Calculated properties

Calculations on largely disordered Tl3Cr on an a-Al2O3 substrate, with 4.5 O/nm² at the interface with DFT-r2SCAN (remark: a learned potential made the glass; this method failed its lab check) yield an eWF of 4.910 eV. Calculations on Cs(H3PO4)(H2PO4) in P21/c with DFT-r2SCAN yield a nearest-neighbour bond length d(H–O) of 1.01 Å, a nearest-neighbour bond length d(P–O) of 1.51 Å and a nearest-neighbour bond length d(Cs–O) of 3.19 Å. With DFT-PBEsol, we obtain for WCa2Se5 in C2 (remark: doubtful: two programs disagree under PBEsol) an electron band mass of 1.10 m0. Calculations on V6SrO11 in P21/m with r2SCAN+U yield an electric field gradient Vzz at Sr of -6.00 ×10²¹ V/m², a strontium electric field gradient (EFG) asymmetry parameter of 0.10, a modulus of the strontium nuclear quadrupole coupling e²Qq/h of 44.3 MHz and a position of the highest-frequency peak in the strontium NQR spectrum of 7.37 MHz. Calculations on AuZr4N2 in Cmcm with DFT-r2SCAN yield an intraband plasma frequency of 3.06 eV, a Fermi velocity vF (rms) of 3.78 ×10⁵ m/s, a ρλ of 21.0 ×10⁻¹⁶ Ω m², a plasma frequency along the direction where it is lowest of 2.52 eV, an ωp,max of 3.73 eV and a figure of merit ρλ along the optimal transport axis of 14.9 ×10⁻¹⁶ Ω m². With r2SCAN+rVV10, we obtain for InPS4 in P-42c an E above hull of 59 meV atom⁻¹, an E_coh of 3.52 eV atom⁻¹ and a ρ_calc of 2.92 g/cm³. In the lab, InPS4 (tetragonal, I-4) shows a density of 3.177 g/cm³ (calculated from X-ray cell). With r2SCAN+rVV10, we obtain for PdBa2PH in P21/m a Bader partial charge averaged over Ba sites of 1.27 e, a Bader partial charge averaged over Pd sites of -0.56 e, a Bader partial charge averaged over P sites of -1.42 e and a Bader partial charge averaged over H sites of -0.55 e. With r2SCAN+U, we obtain for TaCuO3 in C2/m a calculated smallest valence-to-conduction band separation at the same k-point of 2.35 eV. Experiment gives TaCuO3 (R-3c) a band gap of 2.23 eV (powder, diffuse reflectance).